Calculated properties

According to r2SCAN+rVV10, YInBi (I4/mmm) has an interband ε2 at 3 eV of 14 and an interband ε2 at 5 eV of 6.9.
At the r²SCAN level, ordered TiTa0.5Nb2.5 (I4/mmm) shows an average Bader volume per Ti atom of 12.2 Å³, an average Bader volume per Ta atom of 20.3 Å³ and an average Bader volume per Nb atom of 19.5 Å³.
According to r²SCAN, a (110)-oriented Cu2CdSiTe2S2 surface (C2) (half a layer of Te termination above Cu, from the bulk band edges) has a surface electron affinity of 4.28 eV.
According to r²SCAN, ordered Mg0.25Hg0.125Zn0.625Se (P3m1) (+1.5% uniaxial strain along [11-20]) (remark: without LO-TO splitting) has a highest Γ-point phonon frequency of 335 1/cm.
At the r2SCAN+rVV10 level, BiSc6Te5 (C2/m) shows a volume per atom of 25.5 Å3/atom.
According to LDA+SOC, HfSSe (P-3m1) has a calculated direct gap Eg,dir of 1.262 eV.
At the r2SCAN+rVV10 level, C18H19NO2 (P-1) shows a minimum carbon–hydrogen bond distance d_min of 1.08 Å, a minimum carbon–oxygen bond distance d_min of 1.22 Å, a distance between nearest carbon atoms of 1.39 Å and a minimum carbon–nitrogen bond distance d_min of 1.40 Å.
According to PBEsol+U, Ba2SrIrO6 (Fm-3m) has a highest polar longitudinal optical phonon frequency of 682 1/cm.
At the GGA-PBEsol level, KLiCrO4 (I-4) shows a volume per atom of 17.3 Å3/atom. Experiment gives KLiCrO4 (Pna21) a volume of 15.01 Å³/atom (diffraction).
At the r²SCAN level, Mg2Pd3Au4 (C2/m) shows an average Bader volume per Mg atom of 5.5 Å³, an average Bader volume per Pd atom of 17.9 Å³ and an average Bader volume per Au atom of 20.6 Å³.
According to r2SCAN+rVV10, Y2MgTe4 (C2/m) has an electron effective mass m* of 0.55 m₀.
According to r²SCAN, La5Ir2Zn5 (C2/m) has an electronic density of states at the Fermi level N(EF) of 0.88 per eV per atom.
At the r²SCAN level, AgPdInO4 (Imma) (remark: without LO-TO splitting) shows a highest Γ-point phonon frequency of 568 1/cm.
At the r²SCAN level, Fr2RbYbF6 (Fm-3m) shows a minimum ytterbium–fluorine bond distance d_min of 2.14 Å, a minimum rubidium–fluorine bond distance d_min of 2.69 Å and a minimum francium–fluorine bond distance d_min of 3.42 Å.
According to MS2, ordered Fe3Si0.75Ge0.25 (Pm-3m) has a ΔEf of -0.24 eV atom⁻¹.
According to r2SCAN with HSE06 band edges, S on Si's site in diamond cubic Si (Fd-3m) (in the growth that favours it most) (remark: further charges may be stable) has a midgap formation energy of 2.34 eV.
According to r2SCAN+rVV10 with HSE06 band edges, cubic Li2Te (110) on an orthorhombic NdRhO3 (001) substrate (remark: 4f levels left out) has a barrier height for holes going from Li2Te to NdRhO3 of 0.27 eV and a barrier height for electrons going from NdRhO3 to Li2Te of 0.93 eV.
According to r²SCAN, TaRh5Zn4 (P4/mmm) has a 450 nm reflectance of 49 %, a 550 nm reflectance of 51 %, a 633 nm reflectance of 52 % and a 650 nm reflectance of 53 %.
At the PBEsol+D3 level, rock-salt NaF (Fm-3m) (-1.5% biaxial strain in the (111) plane) shows a strain energy of 1.670 meV per atom and a half-trace of the in-plane stress tensor (compression negative) of -1.435 GPa.
At the r²SCAN level, Zr3O2 (R-3c) shows a ρλ along the worst axis of 76.0 ×10⁻¹⁶ Ω m².
According to r²SCAN, FeRhGe (P4/nmm) has a compression modulus of 188 GPa.
According to r2SCAN, without spin-orbit coupling, over all directions, olivine-type Mg2SiS4 (Pnma) has an electron effective mass m* of 0.47 m₀.
At the r²SCAN level, Ti6FeGa2 (P-62m) shows a partial DOS of Ti 3d states at EF per eV and Ti atom of 1.13, a partial DOS of Fe 3d states at EF per eV and Fe atom of 0.58, a partial DOS of Ga 4s states at EF per eV and Ga atom of 0.015 and a partial DOS of Ga 4p states at EF per eV and Ga atom of 0.20.
At the HSE06+SOC level, Sn3As2S6 (P-3) shows an intrinsic electrical conductivity divided by the relaxation time at 600 K of 0.0054 ×10¹⁸ per Ω m s and an intrinsic electrical conductivity divided by the relaxation time at 900 K of 0.11 ×10¹⁸ per Ω m s.
According to r2SCAN+rVV10, a (100)-oriented Sr3Al2Bi4 surface (C2/c) (half a layer of Sr termination above Bi) has a calculated surface electronic gap of 0.53 eV.
At the rev-vdW-DF2 level, TaRu2Cu (I-4m2) (on the lattice of TaRu2Pt) shows a density of electronic states g(E) within roughly 0.2 eV on either side of the Fermi level of 1.476 states/eV per atom, a Fermi-surface average of vF of 1.956 10⁵ m/s and a largest local magnetic moment (spin contribution) of 0.027 Bohr magnetons.
According to r²SCAN, Ca2Pt3AuGe4 (P-4m2) has an EFG Vzz (Ca) of 0.64 ×10²¹ V/m², an asymmetry parameter of the electric field gradient at Ca of 0.54, a Ca NQCC (absolute value) of 0.632 MHz and a maximum calcium nuclear quadrupole resonance (NQR) frequency of 0.131 MHz.
At the r2SCAN+rVV10 with HSE06 band edges level, trigonal HfS2 (0001) contacted by tetragonal MoO2 (100) (remark: this method failed a lab check: a barrier's change between two metals on one substrate) shows an electron injection barrier of 0.65 eV and a hole injection barrier of 1.19 eV.
At the r2SCAN+rVV10 with HSE06 band edges level, a N-on-S substitution in InGeS3 (P-31m) shows an emission linewidth at 300 K for hole capture by the -1 charge state of 0.38 eV.
At the r2SCAN+D3(BJ)-ATM level, YLuO3 (Pnma) shows an average ε∞ of 4.135 and a zero-frequency electronic refractive index (directional average) of 2.034.
According to r²SCAN, RhIn2 (P4/mmm) has a rigidity modulus of 48.2 GPa, a Young's modulus of elasticity of 126 GPa, a negative ratio of transverse to axial strain of 0.31, a density ρ of 8.72 g/cm³, a B of 108 GPa and an A^U of 0.58.
At the r2SCAN+rVV10 level, SeS (P1) shows a distance between nearest sulfur atoms of 2.06 Å and a minimum selenium–sulfur bond distance d_min of 2.23 Å.